With r²SCAN, we obtain for Ba₃In₅ (space group Cmcm) an elastic constant (C11) of 60.1 GPa, an elastic constant (C12) of 21.2 GPa, an elastic constant (C13) of 20.4 GPa, an elastic constant (C22) of 58.7 GPa, an elastic constant (C23) of 13.1 GPa and an elastic constant (C33) of 60.3 GPa.
Calculations on B₂AsN (space group P-4m2) with r²SCAN yield a volume of 9.5 Å³/atom.
Calculations on BaTe₃ (space group Pmma) with r2SCAN+rVV10 yield a states at Fermi level with spin-orbit coupling of 0.12 per eV per atom.
Calculations on hexagonal Ni₃N with r²SCAN yield a resistivity rise at 300 K of 0.39 % per K, a resistivity at 77 K of 3.7 μΩ cm, a resistivity of 8nm wire along best of three axes at 300 K of 24 μΩ cm, a current weighted mean free path at 300 K of 6.2 nm, a Drude lifetime at 300 K of 19 fs and an electronic thermal conductivity by Wiedemann Franz at 300 K of 26 W/(m K).
With r²SCAN, we obtain for KNa₂FeO₃ (space group Pnma) a Neel temperature of 96 K, a mean field temperature of 806 K, a Curie Weiss temperature of -799 K, a magnon bandwidth of 88 meV, a fastest magnon speed of 41 km/s and a slowest magnon speed of 3.9 km/s.
Calculations on Mg₄CoNi (space group F-43m) with r²SCAN yield a bulk modulus of 63 GPa.
With r2SCAN+U, we obtain for CrP3O9 (space group P21/c) an elastic constant (C44) of 47.1 GPa, an elastic constant (C55) of 35.8 GPa, an elastic constant (C66) of 29.4 GPa, an elastic constant (C15) of 1.7 GPa, an elastic constant (C25) of -1.7 GPa and an elastic constant (C35) of -15.8 GPa.
Calculations on Cs2MnTe2 (space group Ibam) (temperature: 300) with Boltzmann equation in the hybrid HSE06 yield a mean width of the phonons, as a share of their frequency, at 300 K by the Boltzmann equation in HSE06 of 3.82 % and a share of the lattice thermal conductivity that is tunnelling between modes at 300 K by the Boltzmann equation in HSE06 of 13.48 %.
Calculations on Er₆Ni₂Sn (space group Immm) with r²SCAN (remark: metallic, and in good metals electrons carry most of the heat) yield a bulk over shear modulus of 2.24, a longitudinal sound speed of 3.31 km/s, a transverse sound speed of 1.75 km/s, a mean sound speed of 1.95 km/s, a Debye temperature of 201 K and a minimum lattice thermal conductivity of 0.45 W/(m K).
With r²SCAN, we obtain for BaMgRuGa₂ (space group P4/mmm) a plasma frequency of 3.24 eV, a rms Fermi velocity of 5.81 ×10⁵ m/s, a resistivity times mean free path of 28.9 ×10⁻¹⁶ Ω m², a lowest plasma frequency of 3.10 eV, a highest plasma frequency of 3.31 eV and a resistivity times mean free path along best axis of 27.4 ×10⁻¹⁶ Ω m².
Calculations on Ca₂Pt₄Zn₃Al (space group P-4m2) with r²SCAN yield a states at Fermi level with spin-orbit coupling of 0.32 per eV per atom and a cohesive energy with spin-orbit coupling of 4.09 eV/atom.
Calculations on SrZnOS (space group P63mc) with GGA-PBEsol yield a static dielectric constant of 10.7.
With r²SCAN, we obtain for CrNb4V2SiO20 (space group P-4) a density of 4.02 g/cm³, an energy above competing phases of 7 meV/atom and a cohesive energy of 6.21 eV/atom.
Calculations on TmCrTeO₆ (space group P-31c) (absolute temperature 600 K) with r2SCAN+U yield a lattice thermal conductivity of 6.2 W/(m K), an isotopically pure lattice thermal conductivity of 6.2 W/(m K), a lattice thermal conductivity in 100 nm grains of 4.5 W/(m K), a lattice thermal diffusivity of 1.9 mm²/s, an isochoric heat capacity of 3.17 MJ/(m³ K) and a heat capacity weighted anharmonic linewidth percent of frequency of 1.7.
Calculations on K2MgZnP2 (space group Ibam) with HSE yield a calculated least direct gap of 2.10 eV and a calculated band gap with spin-orbit coupling of 2.04 eV.
With r²SCAN, we obtain for CaScZn₄ (space group Pmmm) (biaxially strained by -1% in the (001) plane) a lowest optical phonon at the zone centre (negative if imaginary) of 95.26 cm⁻¹.
In the lab, InP (F-43m) shows a volume of 25.03 Å³/atom (diffraction). Calculations on InP (space group Cmc2₁) with PET-OMat-S (machine-learned potential) yield a volume of 26.4 Å³/atom.
With r2SCAN+U, we obtain for Tl2PbNiO6 (space group C2) a resistivity times mean free path along worst axis of 713 ×10⁻¹⁶ Ω m².
With HSE06 + SOC, we obtain for n-type carriers in BiInSe₂ (space group C2/m) a Seebeck coefficient at 600 K (doping 1e+18 per cm³) of 29 μV/K, a Seebeck coefficient at 600 K (doping 1e+19 per cm³) of 27 μV/K and a Seebeck coefficient at 600 K (doping 1e+21 per cm³) of -29 μV/K.
Calculations on a neutral Sr-site vacancy in SrAgTeF (space group P4/nmm) (Sr-rich conditions) with r²SCAN yield a unrelaxed formation energy of 6.38 eV and a change of net moment of 0.0 μB.
With r2SCAN + SOC, we obtain for RbHg₂F (space group Cmcm) a valence spin splitting of 0.00 meV, a valence spin splitting coefficient α of 0.00 eV Å, a conduction spin splitting of 0.00 meV and a conduction spin splitting coefficient α of 0.00 eV Å.
With GGA-PBEsol, we obtain for TiNi₂Pd (space group P4/mmm) a lowest optical phonon at the zone centre (negative if imaginary) of 157.6 cm⁻¹.
Calculations on ZrTiSi2 (space group Pmc21) with r²SCAN yield a shear modulus of 98 GPa and a Young's modulus of 241 GPa.
Calculations on the SnO2-terminated BaSnO₃(001)/Mo(110) interface with r2SCAN+rVV10 with HSE06 band edges yield an electron barrier of -0.60 eV.
With HSE, we obtain for VTe2 (space group Pnnm) a calculated band gap of 0.83 eV.
Calculations on half-Heusler TiNiPb with r²SCAN yield a magnetic moment of 0.00 μB/atom.
With r2SCAN+rVV10 with HSE06 band edges, we obtain for the P2₁/c XeF₄(10-2)/Fd-3m Ge(110) heterointerface a valence offset (film less substrate) of -2.83 eV and a conduction offset (film less substrate) of 1.15 eV.
With r²SCAN, we obtain for the (1 1 0) surface plane of BaPt₄Si₄ (space group I4/m) (outermost layer a half-occupied layer of Ba, subsurface Pt) an outer atoms move out from slab middle (Ba) of -0.08 Å.
Calculations on LaVO₄ (space group P2₁/c) (absolute temperature 600 K) with r²SCAN yield a frequency below which heat is carried in 100 nm grains (50%) of 60 cm-1 and a frequency below which heat is carried in 100 nm grains (90%) of 402 cm-1.
With r2SCAN + SOC, we obtain for hole carriers in SiNF (space group Pmn2₁) a Seebeck coefficient at 900 K (doping 1e+18 per cm³) of 759 μV/K, a Seebeck coefficient at 900 K (doping 1e+19 per cm³) of 561 μV/K, a Seebeck coefficient at 900 K (doping 1e+20 per cm³) of 364 μV/K and a Seebeck coefficient at 900 K (doping 1e+21 per cm³) of 180 μV/K.
With r²SCAN, we obtain for orthorhombic CsPbBr₃ (space group Pnma) ([001] axis strained uniaxially by +0.8%) a lowest optical phonon at the zone centre (negative if imaginary) of 18.84 cm⁻¹, a mean electronic relative permittivity of 3.624 and a long-wavelength refractive index (mean over directions) of 1.904.
Calculations on the (11-20) surface plane of Ge₆SiC (space group R3m) (slab thickness = 3.8 Å) with GGA-PBEsol yield a surface energy of 0.65 J/m2.